DFT results

We ran PBE on tetragonal Fe2MnB2 (P4/mbm) and found that its largest site-resolved magnetic moment is 2.14 μB, its saturation magnetisation μ_0M_s is 1.52 T, its absolute DOS spin polarization at EF is 5 % and its energy by which FM order is favored over the best competing order is 64 meV per magnetic atom.
We ran r²SCAN on cubic Be2PtMn (Fm-3m) and found that its largest site-resolved magnetic moment is 3.49 μB, its saturation magnetisation μ_0M_s is 0.92 T, its absolute DOS spin polarization at EF is 38 % and its energy by which FM order is favored over the best competing order is 172 meV per magnetic atom.
We ran r2SCAN+U on monoclinic Fe4BiAc3O12 (Pm) and found that its largest site-resolved magnetic moment is 3.92 μB, its saturation magnetisation μ_0M_s is 0.00 T and its energy by which FM order is favored over the best competing order is -252 meV per magnetic atom.
We ran r²SCAN on triclinic TcCrLa2O8 (P-1) and found that its largest site-resolved magnetic moment is 1.99 μB, its saturation magnetisation μ_0M_s is 0.00 T and its energy by which FM order is favored over the best competing order is -60 meV per magnetic atom.
When Cr3RhN (Pm-3m) is calculated with r²SCAN, the largest site-resolved magnetic moment is 2.32 μB, the saturation magnetisation μ_0M_s is 0.00 T, the absolute DOS spin polarization at EF is 0.0 % and the energy by which FM order is favored over the best competing order is -325 meV per magnetic atom.
When VMnNi2Sb2 (P-4m2) is calculated with r2SCAN+rVV10, the largest site-resolved magnetic moment is 3.94 μB, the saturation magnetisation μ_0M_s is 0.70 T, the absolute DOS spin polarization at EF is 100 % and the energy by which FM order is favored over the best competing order is 83 meV per magnetic atom.
We ran r²SCAN on UTa4N5 (R-3m) (remark: the magnetic order is undecided) and found that its largest site-resolved magnetic moment is 1.34 μB, its saturation magnetisation μ_0M_s is 0.20 T, its absolute DOS spin polarization at EF is 44 % and its energy by which FM order is favored over the best competing order is 0.0 meV per magnetic atom.
When orthorhombic Al8Ba3 (Immm) is calculated with r²SCAN (remark: the magnetic order is undecided), the largest site-resolved magnetic moment is 0.05 μB, the saturation magnetisation μ_0M_s is 0.01 T and the absolute DOS spin polarization at EF is 20 %.
We ran r²SCAN on SrMnAs2 (Pnma) and found that its largest site-resolved magnetic moment is 3.90 μB, its saturation magnetisation μ_0M_s is 0.00 T, its absolute DOS spin polarization at EF is 0.0 % and its energy by which FM order is favored over the best competing order is -478 meV per magnetic atom.
We ran BEEF-vdW on tetragonal Mn2AgLi3S4 (I-4) and found that its largest site-resolved magnetic moment is 4.13 μB, its saturation magnetisation μ_0M_s is 0.00 T and its energy by which FM order is favored over the best competing order is -102 meV per magnetic atom.
When orthorhombic Ni2Co2CeSi (Cmmm) is calculated with r²SCAN, the largest site-resolved magnetic moment is 1.02 μB, the saturation magnetisation μ_0M_s is 0.00 T, the absolute DOS spin polarization at EF is 0.0 % and the energy by which FM order is favored over the best competing order is -6 meV per magnetic atom.
We ran r²SCAN on hexagonal GaFe3Te2 (P6_3/mmc) (remark: the magnetic order is undecided) and found that its largest site-resolved magnetic moment is 2.84 μB, its saturation magnetisation μ_0M_s is 0.69 T, its absolute DOS spin polarization at EF is 13 % and its energy by which FM order is favored over the best competing order is 1 meV per magnetic atom. Experimentally, it has an ordered moment of 1.68 μB (hexagonal layered van der Waals, for Fe, 3 K, vibrating sample magnetometry) and a saturation moment per atom of 0.8039 μB (hexagonal layered, 2 K, SQUID magnetometry).
When cubic ZrMnF6 is calculated with r2SCAN+U, the largest site-resolved magnetic moment is 4.28 μB, the saturation magnetisation μ_0M_s is 0.00 T and the energy by which FM order is favored over the best competing order is -1 meV per magnetic atom.
We ran r2SCAN+U on triclinic NiTlCs2O4 (P-1) (remark: the magnetic order is undecided) and found that its largest site-resolved magnetic moment is 0.84 μB, its saturation magnetisation μ_0M_s is 0.06 T and its energy by which FM order is favored over the best competing order is 0.0 meV per magnetic atom.
When orthorhombic OsLaO4 (Cmc2_1) is calculated with r²SCAN, the largest site-resolved magnetic moment is 1.12 μB, the saturation magnetisation μ_0M_s is 0.00 T and the energy by which FM order is favored over the best competing order is -208 meV per magnetic atom.
When Th3CoAl3Si2 (P-62m) is calculated with r²SCAN, the largest site-resolved magnetic moment is 0.97 μB, the saturation magnetisation μ_0M_s is 0.06 T, the absolute DOS spin polarization at EF is 14 % and the energy by which FM order is favored over the best competing order is 6 meV per magnetic atom.
When monoclinic RuMnO4 (P2/c) is calculated with r2SCAN+U, the largest site-resolved magnetic moment is 2.90 μB, the saturation magnetisation μ_0M_s is 0.20 T and the absolute DOS spin polarization at EF is 95 %.
We ran r²SCAN on orthorhombic Mn4P2Se (Pmmn) and found that its largest site-resolved magnetic moment is 4.14 μB, its saturation magnetisation μ_0M_s is 0.00 T and its energy by which FM order is favored over the best competing order is -457 meV per magnetic atom.
When Mn3ZnBi4 (P63/mmc) is calculated with r2SCAN+rVV10, the largest site-resolved magnetic moment is 4.00 μB, the saturation magnetisation μ_0M_s is 0.69 T, the absolute DOS spin polarization at EF is 51 % and the energy by which FM order is favored over the best competing order is 53.6 meV per magnetic atom.
We ran r²SCAN on monoclinic Mn2LiF6 (C2) and found that its largest site-resolved magnetic moment is 4.08 μB, its saturation magnetisation μ_0M_s is 0.00 T and its energy by which FM order is favored over the best competing order is -3 meV per magnetic atom.
When tetragonal MnO (I4cm) is calculated with r2SCAN+U, the largest site-resolved magnetic moment is 3.95 μB, the saturation magnetisation μ_0M_s is 0.00 T and the energy by which FM order is favored over the best competing order is -119 meV per magnetic atom. As measured, MnO (rock-salt, Fm-3m) has an ordered moment of 4.7 μB (for Mn).
When orthorhombic La3Si2 (Cmmm) is calculated with r²SCAN (remark: the magnetic order is undecided), the largest site-resolved magnetic moment is 0.23 μB, the saturation magnetisation μ_0M_s is 0.00 T, the absolute DOS spin polarization at EF is 0.0 % and the energy by which FM order is favored over the best competing order is -0.7 meV per magnetic atom.
When tetragonal Mn4Rb3F12 (P4/mmm) is calculated with r2SCAN+U, the largest site-resolved magnetic moment is 4.06 μB, the saturation magnetisation μ_0M_s is 0.77 T, the absolute DOS spin polarization at EF is 100 % and the energy by which FM order is favored over the best competing order is 14 meV per magnetic atom.
We ran r²SCAN on MnFeCo (Pnma) and found that its largest site-resolved magnetic moment is 3.42 μB, its saturation magnetisation μ_0M_s is 2.53 T, its absolute DOS spin polarization at EF is 52 % and its energy by which FM order is favored over the best competing order is 25 meV per magnetic atom.